kesterite Cu2ZnSnS4 (temperature: 300, grain: 20) was studied in DFT-PBEsol, where its κ_L along the c axis at room temperature from the phonon BTE with PBEsol equals 12.39 W m⁻¹ K⁻¹. Experiment gives Cu2ZnSnS4 (I-4) a thermal conductivity of 5.1 W/(m K) (single crystal, 295 K, 3-omega method).